DFT results

CaBaSiO4 (P2_12_12_1) by an estimate of Ce³⁺'s light (r2SCAN+U ΔSCF and a learned potential's force constants, scaled to measurement) -> estimated energy of Ce³⁺'s 5d-4f emission 3.08 eV
yttrium oxychloride (YOCl) (R-3m) by an estimate of Ce³⁺'s light (r2SCAN+U ΔSCF and a learned potential's force constants, scaled to measurement) -> estimated energy of Ce³⁺'s 5d-4f emission 2.88 eV
gadolinium aluminum garnet (GdAG) by an estimate of Ce³⁺'s light (PBEsol ΔSCF and a learned potential's force constants, scaled to measurement) -> estimated energy of Ce³⁺'s 5d-4f emission 2.35 eV
LuLa5Si12N22 (P4nc) by an estimate of Ce³⁺'s light (PBEsol ΔSCF and a learned potential's force constants, scaled to measurement) -> estimated energy of Ce³⁺'s 5d-4f emission 2.34 eV